Simulation summary

[MACE-MPA-0 (machine-learned potential)] trigonal HfNbCN (P3m1, No. 156): min. optical phonon freq. at Γ (imag. as negative) = 148.9 cm-1
[GFN1-xTB (tight binding)] orthorhombic W2MoVS8 (Pmm2, No. 25): min. optical phonon freq. at Γ (imag. as negative) = 19.26 cm-1
[PET-OMat-S (machine-learned potential)] trigonal MoVC (P3m1, No. 156): min. optical phonon freq. at Γ (imag. as negative) = 199.2 cm-1
[SevenNet-0 (machine-learned potential)] trigonal palladium ditelluride (P-3m1, No. 164): min. optical phonon freq. at Γ (imag. as negative) = 58.22 cm-1
[PBEsol] cubic W3Nb (Pm-3m, No. 221): min. optical phonon freq. at Γ (imag. as negative) = 102.6 cm-1
[PET-OMAD-S (machine-learned potential)] infinite-layer CaCuO2: min. optical phonon freq. at Γ (imag. as negative) = 129.1 cm-1
[PBEsol] tetragonal Al2PSb (P-4m2, No. 115), uniaxial strain ∥ [110]: +1.2%: min. optical phonon freq. at Γ (imag. as negative) = 90.33 cm-1, average lattice thermal conductivity at 300 K = 32.49 W/(m·K), 300 K lattice thermal conductivity (LTC) transverse to the c axis = 36.33 W/(m·K), phonon thermal conductivity along the c-axis at 300 K = 24.81 W/(m·K), mean κ_lat of the monoisotopic crystal at T = 300 K = 33.29 W/(m·K)
[PBEsol] β-Sn (I41/amd), +4.5% biaxial strain in the (001) plane: min. optical phonon freq. at Γ (imag. as negative) = 31.18 cm-1, basal-plane resistivity due to electron-phonon scattering at 300 K = 13.06 μΩ·cm, c-axis electron-phonon resistivity at 300 K = 15.56 μΩ·cm, electron-phonon coupling parameter = 1.037, electron MFP at 300 K = 6.287 nm [experiment: unstrained Sn (I41/amd): resistivity 13.08 μΩ cm (along c, 273 K), electron–phonon coupling constant 0.72 (tunnelling); unstrained Sn (β, I41/amd): resistivity 9.9 μΩ cm (single crystal, in the basal plane, 298 K)]
[PBEsol] AlB2-type ScB2 (P6/mmm), at 3 GPa: min. optical phonon freq. at Γ (imag. as negative) = 435.2 cm-1, basal-plane resistivity due to electron-phonon scattering at 300 K = 7.100 μΩ·cm, c-axis electron-phonon resistivity at 300 K = 8.349 μΩ·cm, electron-phonon coupling parameter = 0.299, electron MFP at 300 K = 14.37 nm [experiment: ScB2 (P6/mmm) at ambient pressure: resistivity 55 μΩ cm (293 K, approximate, read from a figure), resistivity 55 μΩ cm]
[MACE-MPA-0 (machine-learned potential)] tetragonal KNa2AgO2 (I4mm, No. 107): min. optical phonon freq. at Γ (imag. as negative) = 85.94 cm-1
[MEAM (force field)] C (Fd-3m), +0.8% uniaxial strain along [001]: min. optical phonon freq. at Γ (imag. as negative) = 720.9 cm-1
[PET-OMAD-S (machine-learned potential)] tetragonal ScCu2 (I4/mmm, No. 139): min. optical phonon freq. at Γ (imag. as negative) = 163.3 cm-1
[PET-OMAD-S (machine-learned potential)] TiTaNb2C4 (I-4m2): min. optical phonon freq. at Γ (imag. as negative) = 141.4 cm-1
[MACE-MPA-0 (machine-learned potential)] matlockite-type BaFCl (P4/nmm, No. 129): min. optical phonon freq. at Γ (imag. as negative) = 72.76 cm-1
[PBEsol] Cd3SSeTe (P3m1): min. optical phonon freq. at Γ (imag. as negative) = 26.61 cm-1
[PET-OMAD-S (machine-learned potential)] rutile-type rhodium dioxide: min. optical phonon freq. at Γ (imag. as negative) = 102.4 cm-1